First-principles data

Ni2Pr2I (Cmcm) by r²SCAN+rVV10 -> total magnetic moment μ_tot excluding 4f electrons 0.46 μB per formula unit, magnetization μ₀M without 4f moments 0.043 T, percentage spin polarisation at E_F without 4f moments -33
CrCaTlCl6 (P-31c) by r²SCAN+U+rVV10 -> separation of the two highest valence bands in the VBM spin channel 0.22 eV
Sr2AlNbO6 (I4/m) by r2SCAN meta-GGA (remark: doubtful) -> electron effective mass m* 0.95 m_e
Ba4YCuW2O12 (P4/mmm) by HSE06 + spin-orbit coupling -> Seebeck coefficient along a at zero doping and T = 900 K -441 μV K⁻¹, intrinsic c-axis thermopower at 900 K 1006 μV K⁻¹
PaMnCsSe4 (P2_1/m) by r²SCAN+rVV10 -> calculated lowest direct bandgap 0.70 eV, calculated band-gap energy (incl. SOC) 0.55 eV
type-a CuKF3 by r2SCAN meta-GGA -> second-order elastic constant C11 89.0 GPa, second-order elastic constant C12 35.1 GPa, second-order elastic constant C13 46.9 GPa, second-order elastic constant C33 151 GPa, second-order elastic constant C44 30.4 GPa, second-order elastic constant C66 31.5 GPa
MgLuNO (P4/mmm) by r²SCAN+rVV10 -> E_form -2.5 eV atom⁻¹
Zr7Hf3 (Immm) by r2SCAN meta-GGA -> ħω_p 3.59 eV, rms band velocity at the Fermi level 3.24 ×10⁵ m/s, electrical resistivity times electron MFP 13.5 ×10⁻¹⁶ Ω m², smallest intraband plasma frequency 3.33 eV, ω_p,max 3.78 eV, ρλ product along the best axis 11.6 ×10⁻¹⁶ Ω m²
urea phase I (CH4N2O), at 2 GPa by HSE06+BSE -> lowest direct exciton binding energy 2.246 eV, lowest dipole-allowed exciton energy 5.661 eV, n(589 nm) with excitonic effects 1.695 [experimental value: CH4N2O (P-421m) at ambient pressure: refractive index = 1.484 (at 589 nm, in the basal plane, mineralogical optical data)]
AlGa3PN3 (Pm) by r2SCAN meta-GGA -> shortest center-to-vertex distance in the P coordination polyhedron 2.210 Å, maximum first-shell P–neighbour separation r_max 2.275 Å
ZnCu3KAs2 (P2/m) by r2SCAN meta-GGA -> volume 18 Å^3/atom
AlBa3 (Pnma) by r2SCAN meta-GGA -> orbital-resolved DOS at E_F for Ba 5d (eV⁻¹ per Ba atom) 0.29, orbital-resolved DOS at E_F for Al 3p (eV⁻¹ per Al atom) 0.42
VIr2Zn (P4/mmm) by r2SCAN meta-GGA -> hyperbolic bandwidth 0.00 eV, mean interband ε″ (800–2500 nm) 30
amorphous Si55Al45 oxynitride with 31% N by r²SCAN+rVV10 (remark: a learned potential made the glass; this method failed its lab check; its conductivities tend to be low) -> Allen-Feldman thermal conductivity at 300 K 1.23 W/(m K), thermal diffusivity α at 300 K 0.568 mm²/s
HfMg6O8 (Fm-3m) by r²SCAN shifted to the HSE06 gap -> direct absorption onset at α = 10 μm⁻¹ 7.06 eV, direct optical absorption coefficient α at λ = 589 nm 0.00 per μm, limiting efficiency of a 0.5-micrometre-thick solar cell based on the direct absorption spectrum 0.0 %
Mo4BiCs5O16 (C2/c), substitutional Pr on the Bi site (Pr_Bi), in the growth that favours it most by r²SCAN with HSE06 band edges (remark: further charges may be stable) -> E_f(q = 0, E_F = E_VBM) 0.20 eV